r2SCAN+SOC predicts that In2B3As2Sb3 (space group R3m, #160) has a volume per atom of 22.0 Å³ per atom.

HSE06+D3 predicts that Zn2SeCl2 (space group P-3m1, #164) has a volume per atom of 20.9 Å³ per atom.

rVV10 predicts that MoAlOCl4 (space group C2/m) (remark: doubtful) has a volume per atom of 22.1 Å³ per atom.

r2SCAN+rVV10 predicts that GeAs2 (space group Pbam) has a volume per atom of 24.0 Å³ per atom.

r2SCAN gives CoSnO2 (space group P6_3/mmc, #194) a volume per atom of 12.2 Å³ per atom.

PET-OMat-S (machine-learned potential) gives MnFeB (space group P4/nbm, #125) (2 + 2 superlattice) a volume per atom of 8.9 Å³ per atom.

r2SCAN gives ZrRhAl5 (space group P4/mmm, #123) a volume per atom of 16.8 Å³ per atom.

HSE06 predicts that Mg8Al8O7N8S (space group P1) has a volume per atom of 11.5 Å³ per atom.

LDA gives Ti3Ru (space group Fm-3m, #225) (remark: doubtful) a volume per atom of 14.5 Å³ per atom.

r2SCAN predicts that Y5Ag2In4 (space group Pbam, #55) has a volume per atom of 25.2 Å³ per atom.

r2SCAN+U predicts that Sr2V3O8 (space group C2/m, #12) has a volume per atom of 13.1 Å³ per atom.

r2SCAN+rVV10 gives Rb2KTlCl4 (space group P2/m, #10) a volume per atom of 33.1 Å³ per atom.

TM predicts that Ta3Nb3Pt2 (space group R32, #155) has a volume per atom of 17.1 Å³ per atom.

PBEsol gives WNbSi3C5 (space group P3m1, #156) a volume per atom of 11.5 Å³ per atom.

MS-PBEl predicts that CaAuBi (space group P6_3mc, #186) has a volume per atom of 26.3 Å³ per atom. When CaAuBi (F-43m) is measured, the volume is 26.80 Å³/atom (diffraction).

PBEsol gives Au3Al2RhS6 (space group C2/m, #12) a volume per atom of 18.7 Å³ per atom.